Compound; Symmetry; measured; Functional; Remark; Result
Se4 Si1 Zn2; No. 121; -; DFT-r2SCAN; -; "highest phonon frequency 444 cm-1; highest longitudinal phonon frequency at gamma 440 cm-1; mean phonon frequency 182 cm-1; Debye temperature of the mean phonon frequency 348 K; widest phonon gap 135 cm-1; zero point energy 33.8 meV/atom"
NaHSO4; P21/c; -; DFT-r2SCAN; -; "highest phonon frequency 3235 cm-1; highest longitudinal phonon frequency at gamma 3235 cm-1; mean phonon frequency 646 cm-1; Debye temperature of the mean phonon frequency 1240 K; widest phonon gap 1765 cm-1; zero point energy 120.2 meV/atom"
Ba2Mn3As2O2; I4/mmm; -; DFT-r2SCAN; may be too low, without LO-TO splitting; highest phonon frequency 436 cm-1
O3 Sr1 Te1; No. 14; -; DFT-r2SCAN; -; "highest phonon frequency 795 cm-1; highest longitudinal phonon frequency at gamma 795 cm-1; mean phonon frequency 296 cm-1; Debye temperature of the mean phonon frequency 567 K; widest phonon gap 263 cm-1; zero point energy 55.0 meV/atom"
Co2 Sc1 Si2; No. 139; -; DFT-r2SCAN; -; "highest phonon frequency 490 cm-1; mean phonon frequency 284 cm-1; Debye temperature of the mean phonon frequency 544 K; widest phonon gap 86 cm-1; zero point energy 52.7 meV/atom; isochoric specific heat at 298 K 0.481 J/(g K)"
Ba2 Ir3 O10; No. 12; -; DFT-r2SCAN; "has imaginary modes; may be too low, without LO-TO splitting"; highest phonon frequency 786 cm-1
Mg1 Na2 O4 Si1; No. 7; -; DFT-r2SCAN; -; "highest phonon frequency 996 cm-1; highest longitudinal phonon frequency at gamma 996 cm-1; mean phonon frequency 408 cm-1; Debye temperature of the mean phonon frequency 783 K; widest phonon gap 231 cm-1; zero point energy 75.9 meV/atom"
Ga1 O4 V1; No. 12; -; DFT-r2SCAN; -; "highest phonon frequency 1058 cm-1; highest longitudinal phonon frequency at gamma 1058 cm-1; mean phonon frequency 405 cm-1; Debye temperature of the mean phonon frequency 777 K; widest phonon gap 0 cm-1; zero point energy 75.3 meV/atom"
Mn1 P1 Se3; No. 148; -; r2SCAN+rVV10; -; "highest phonon frequency 485 cm-1; mean phonon frequency 185 cm-1; Debye temperature of the mean phonon frequency 356 K; widest phonon gap 125 cm-1; zero point energy 34.5 meV/atom; isochoric specific heat at 298 K 0.353 J/(g K)"
F5 Sr1 Zn1; No. 15; -; DFT-r2SCAN; "has imaginary modes; may be too low, without LO-TO splitting"; highest phonon frequency 592 cm-1
α-KB3H8; -; -; DFT-r2SCAN; -; "highest phonon frequency 2562 cm-1; highest longitudinal phonon frequency at gamma 2561 cm-1; mean phonon frequency 1054 cm-1; Debye temperature of the mean phonon frequency 2021 K; widest phonon gap 808 cm-1; zero point energy 195.9 meV/atom"
Ca3GeO; Pnma; -; DFT-r2SCAN; -; "highest phonon frequency 429 cm-1; mean phonon frequency 204 cm-1; Debye temperature of the mean phonon frequency 392 K; widest phonon gap 0 cm-1; zero point energy 38.0 meV/atom; isochoric specific heat at 298 K 0.543 J/(g K)"
pyrochlore Cd2Ru2O7; -; -; DFT-r2SCAN; -; "highest phonon frequency 800 cm-1; highest longitudinal phonon frequency at gamma 787 cm-1; mean phonon frequency 328 cm-1; Debye temperature of the mean phonon frequency 630 K; widest phonon gap 46 cm-1; zero point energy 61.0 meV/atom"
ordered Ga0.5Al0.5Sb; No. 122; -; r2SCAN+rVV10; -; "highest phonon frequency 324 cm-1; highest longitudinal phonon frequency at gamma 324 cm-1; mean phonon frequency 174 cm-1; Debye temperature of the mean phonon frequency 333 K; widest phonon gap 80 cm-1; zero point energy 32.3 meV/atom"
Bi2 O4 Zn1; No. 12; -; r2SCAN+rVV10; -; "highest phonon frequency 586 cm-1; highest longitudinal phonon frequency at gamma 586 cm-1; mean phonon frequency 265 cm-1; Debye temperature of the mean phonon frequency 508 K; widest phonon gap 0 cm-1; zero point energy 49.2 meV/atom"
ZrTiN2; P4/mmm; -; DFT-r2SCAN; -; "highest phonon frequency 632 cm-1; mean phonon frequency 346 cm-1; Debye temperature of the mean phonon frequency 663 K; widest phonon gap 99 cm-1; zero point energy 64.3 meV/atom; isochoric specific heat at 298 K 0.465 J/(g K)"
Fe1 Ga1 Mn1 O4; No. 74; -; r2SCAN+U; -; "highest phonon frequency 666 cm-1; mean phonon frequency 351 cm-1; Debye temperature of the mean phonon frequency 673 K; widest phonon gap 27 cm-1; zero point energy 65.3 meV/atom; isochoric specific heat at 298 K 0.554 J/(g K)"
Ag1 B2 O6 P1; No. 15; -; r2SCAN+rVV10; -; "highest phonon frequency 1456 cm-1; highest longitudinal phonon frequency at gamma 1456 cm-1"
Ca2 Hf1 N4 Sn1; No. 10; -; DFT-r2SCAN; -; "highest phonon frequency 640 cm-1; mean phonon frequency 325 cm-1; Debye temperature of the mean phonon frequency 623 K; widest phonon gap 0 cm-1; zero point energy 60.4 meV/atom; isochoric specific heat at 298 K 0.368 J/(g K)"
Ac1 Br3; No. 176; -; r2SCAN+rVV10; -; "highest phonon frequency 164 cm-1; highest longitudinal phonon frequency at gamma 164 cm-1; mean phonon frequency 101 cm-1; Debye temperature of the mean phonon frequency 194 K; widest phonon gap 0 cm-1; zero point energy 18.8 meV/atom"
marinite Li2Fe(SO4)2; -; -; r2SCAN+U; -; "highest phonon frequency 1248 cm-1; mean phonon frequency 496 cm-1; Debye temperature of the mean phonon frequency 952 K; widest phonon gap 334 cm-1; zero point energy 92.2 meV/atom; isochoric specific heat at 298 K 0.806 J/(g K)"
Cu3 Fe1 S4; No. 215; -; DFT-r2SCAN; -; "highest phonon frequency 364 cm-1; mean phonon frequency 208 cm-1; Debye temperature of the mean phonon frequency 400 K; widest phonon gap 69 cm-1; zero point energy 38.8 meV/atom; isochoric specific heat at 298 K 0.482 J/(g K)"
In1 Ir1 O6 Sc1; No. 163; -; DFT-r2SCAN; -; "highest phonon frequency 724 cm-1; mean phonon frequency 369 cm-1; Debye temperature of the mean phonon frequency 707 K; widest phonon gap 37 cm-1; zero point energy 68.6 meV/atom; isochoric specific heat at 298 K 0.377 J/(g K)"
Cd2TeSe; I-42d; CdSe0.5Te0.5 (alloy, wurtzite, P63mc): zone-centre LO phonon 157 cm⁻¹ (single crystal, 300 K, CdTe-like mode, average of A1 and E1, far-infrared reflectivity); r2SCAN+rVV10; -; "highest phonon frequency 197 cm-1; highest longitudinal phonon frequency at gamma 197 cm-1; mean phonon frequency 112 cm-1; Debye temperature of the mean phonon frequency 215 K; widest phonon gap 9 cm-1; zero point energy 20.8 meV/atom"
Mn2 O5 Sr2; No. 55; -; r2SCAN+U; -; "highest phonon frequency 734 cm-1; highest longitudinal phonon frequency at gamma 732 cm-1; mean phonon frequency 312 cm-1; Debye temperature of the mean phonon frequency 599 K; widest phonon gap 16 cm-1; zero point energy 58.1 meV/atom"
B6 Ga1 O12 P1 Zn3; No. 160; -; DFT-r2SCAN; -; "highest phonon frequency 1173 cm-1; highest longitudinal phonon frequency at gamma 1171 cm-1; mean phonon frequency 575 cm-1; Debye temperature of the mean phonon frequency 1102 K; widest phonon gap 0 cm-1; zero point energy 106.9 meV/atom"
Pd7 Se4; No. 18; -; DFT-r2SCAN; -; "highest phonon frequency 260 cm-1; mean phonon frequency 140 cm-1; Debye temperature of the mean phonon frequency 270 K; widest phonon gap 0 cm-1; zero point energy 26.1 meV/atom; isochoric specific heat at 298 K 0.247 J/(g K)"
As4 Ba2 Mg1 Zn1; No. 119; -; r2SCAN+rVV10; "has imaginary modes; may be too low, without LO-TO splitting"; highest phonon frequency 317 cm-1
2H-WSe2; -; Debye temperature 235 K (polycrystal, calorimetric, relaxation calorimetry); r2SCAN+rVV10; -; "highest phonon frequency 310 cm-1; mean phonon frequency 190 cm-1; Debye temperature of the mean phonon frequency 364 K; widest phonon gap 35 cm-1; zero point energy 35.3 meV/atom; isochoric specific heat at 298 K 0.203 J/(g K)"
Ga2 O3; No. 194; Ga2 O3 (C2/m): Debye temperature 738 K; DFT-r2SCAN; -; "highest phonon frequency 803 cm-1; highest longitudinal phonon frequency at gamma 803 cm-1; mean phonon frequency 379 cm-1; Debye temperature of the mean phonon frequency 727 K; widest phonon gap 45 cm-1; zero point energy 70.4 meV/atom"
K2CuAs; Cmcm; -; r2SCAN+rVV10; -; "highest phonon frequency 292 cm-1; highest longitudinal phonon frequency at gamma 292 cm-1; mean phonon frequency 120 cm-1; Debye temperature of the mean phonon frequency 231 K; widest phonon gap 53 cm-1; zero point energy 22.4 meV/atom"
CaCu5-type NdPt5; -; -; DFT-r2SCAN; -; "highest phonon frequency 243 cm-1; mean phonon frequency 113 cm-1; Debye temperature of the mean phonon frequency 216 K; widest phonon gap 0 cm-1; zero point energy 20.9 meV/atom; isochoric specific heat at 298 K 0.130 J/(g K)"